Calculated properties

Formula & Space group & Case & Method & Remark & Result & measured \\
\hline
LiSbTiSnO$_6$ & #146 & - & DFT-PBE & - & total (electronic + ionic) dielectric constant 74.3 & - \\
antifluorite lithium telluride & #225 & - & PET-OMAD-S (machine-learned potential) & - & mean atomic volume 22.3 Å³/atom & volume 22.93 Å³/atom (diffraction) \\
W2AgPt & Pmm2 & - & PET-OMat-S (machine-learned potential) & - & Voigt–Reuss–Hill shear modulus 56.57 GPa; Hill-averaged Young's modulus 157.3 GPa; Voigt-Reuss-Hill Poisson ratio ν$_{VRH}$ 0.391; aggregate compressional wave velocity V$_P$ 4.255 km s⁻¹; isotropic aggregate V$_S$ 1.802 km s⁻¹; θ$_D$^el 240.8 K & - \\
intermetallic NbRuPd$_2$ & #123 & - & DFT-r2SCAN & - & mean atomic volume 14.9 Å³/atom & - \\
ordered Na$_{0.75}$Li$_{0.25}$Br & #221 & - & SCAN & doubtful: it includes the strain energy of another functional's geometry & NaBr–LiBr mixing energy (Fm-3m endmembers as reference) 16.96 meV per atom & - \\
Zr3Hg & Pm-3n & - & DFT-r2SCAN & - & ρ$_{calc}$ 9.04 g/cc; decomposition energy ΔE$_d$ (compound minus competing phases) -70 meV per atom; cohesive energy 4.60 eV/atom; electronic density of states at the Fermi level N(E$_F$) 0.73 per eV per atom & - \\
FeScTiS$_4$ (iron scandium titanium sulfide) & #74 & - & DFT-r2SCAN & - & net magnetic moment μ 0.43 Bohr magnetons per atom & - \\
intermetallic Sc$_4$Ag$_3$Rh & #229 & - & DFT-PBEsol & - & heat of formation -0.44 eV/atom & - \\
Y2HgO4 & P-3m1 & - & DFT-HSE06 & - & calculated E$_{gap}$ 3.63 eV & - \\
Hf$_2$TiNbN$_4$ (hafnium titanium niobium nitride) & #119 & - & DFT-PBE & - & mean atomic volume 11.0 Å³/atom & - \\
Ga2TeSe2 & Cc & - & r²SCAN+rVV10 & - & calculated Kane energy parameter of the lowest vertical band-to-band transition 2.53 eV; calculated offset of the absorption edge above E$_g$ 0.25 eV & - \\
SrBiO$_2$Cl & #63 & - & Boltzmann equation in r²SCAN & - & coherence fraction κ$_C$/(κ$_P$ + κ$_C$) at 300 K from r2SCAN BTE calculations 5 %; κ$_l$,avg at T = 300 K (r²SCAN) 3.04 W/(m·K); κ$_L$,max/κ$_L$,min at 300 K (r2SCAN, BTE) 5.18; lowest principal lattice thermal conductivity at 300 K from the phonon Boltzmann equation with r2SCAN force constants 0.97 W/(m·K); mean fractional phonon linewidth at T = 300 K from r²SCAN Boltzmann transport calculations 3.0 % & - \\
HgMn(SeCN)4 & I-4 & - & DFT-r2SCAN & - & ρ$_{calc}$ 3.54 g/cc; decomposition energy ΔE$_d$ (compound minus competing phases) 329 meV per atom; cohesive energy 4.39 eV/atom & - \\
Ti2CSn & P63/mmc & on the lattice of Ti2CGe & DFT-PBE & - & calculated E$_{gap}$ 0.00 eV & - \\
RhNiAl2 & P4/mmm & - & DFT-PBE & - & θ$_D$^el 473.4 K & - \\
niobium oxide dichloride (NbOCl$_2$) & #5 & - & diffusion Monte Carlo on cohesion (with LDA's fixed nodes) & - & E$_{coh}$ (DMC) 5.14 eV/atom & - \\
vanadium monoxide (VO) & #221 & cell parameters taken from NbO & DFT-PBEsol & - & minimum optical phonon frequency ω$_{min}$ at the Γ point (imaginary modes negative) -84.80 1/cm & - \\
sodium hydrogen sulfide (NaHS) & #160 & - & rev-vdW-DF2 & - & net magnetic moment μ 0.00 Bohr magnetons per atom & - \\
α-Zr$_2$N$_2$S & - & under biaxial strain of +2% in the (0001) plane, other dimensions fixed & DFT-PBEsol & - & CBM effective mass 0.44 m0 & - \\
zinc-blende AlAs & F-43m & at 2 GPa & GLLB-SC & - & calculated minimum direct energy gap 3.469 eV & AlAs (zincblende, F-43m) at ambient pressure: smallest direct gap 3.02 eV (300 K, earlier measurement quoted from literature) \\
Ni$_3$Zn$_3$Si$_4$ (nickel zinc silicide) & #229 & - & a learned potential, quasi-harmonic to first order, on a structure that the potential relaxed and DFT didn't & - & average linear thermal expansion coefficient at 300 K (machine-learning potential) 12.3 10⁻⁶/K; mean linear thermal expansion coefficient from 300 to 1000 K predicted by a machine-learning potential 13.3 10⁻⁶/K; thermodynamic Grüneisen parameter at 300 K computed with a machine-learned interatomic potential 1.75; thermal pressure coefficient at 300 K from a machine-learning potential 4.86 MPa/K; MLIP-predicted coefficient of thermal expansion α$_a$ at 300 K 12.3 10⁻⁶/K; linear thermal expansion coefficient along the b axis at 300 K from a machine-learned potential 12.3 10⁻⁶/K & - \\
antiperovskite Sc$_3$SnC & - & - & DFT-PBEsol & - & incompressibility 109 GPa & - \\
Fe5CoB2 & Amm2 & - & DFT-r2SCAN & - & net magnetic moment μ 1.83 Bohr magnetons per atom & - \\
Na3AlP2 & Ibam & - & r²SCAN, of the electrons alone, at long wavelengths & - & n 2.385; birefringence δ 0.201 & - \\
nickel monoaluminide (NiAl) & #166 & - & EAM (force field) & doubtful: it relaxed to a cell whose proportions differ from the given one's by over 8% & mean atomic volume 13.7 Å³/atom & NiAl (Pm-3m): volume 11.96 Å³/atom (diffraction) \\
CrSBr & I41md & - & r²SCAN+rVV10 & - & heat of formation -1.03 eV/atom & - \\
IrAsTe & #29 & - & DFT-HSE06 & - & calculated E$_{gap}$ 1.35 eV & - \\
WC-type niobium nitride & - & (11-20) in-plane biaxial strain of -2% & DFT-PBEsol & without LO-TO splitting & maximum zone-center phonon frequency (no LO-TO splitting) 590 1/cm & - \\
BaTlH & Cmcm & - & DFT-r2SCAN & - & mean atomic volume 28.5 Å³/atom & - \\
ThCr2Si2-type BaRu$_2$As$_2$ & #139 & - & r²SCAN+rVV10 & - & ρ$_{calc}$ 7.69 g/cc; decomposition energy ΔE$_d$ (compound minus competing phases) -146 meV per atom; cohesive energy 5.16 eV/atom; electronic density of states at the Fermi level N(E$_F$) 0.33 per eV per atom & - \\
zirconium silicon telluride (ZrSiTe) & #129 & - & DFT-PBEsol & - & minimum optical phonon frequency ω$_{min}$ at the Γ point (imaginary modes negative) 84.99 1/cm & - \\
Ba4CoNbO8 & Cmmm & - & DFT-r2SCAN & - & mean atomic volume 15.8 Å³/atom & - \\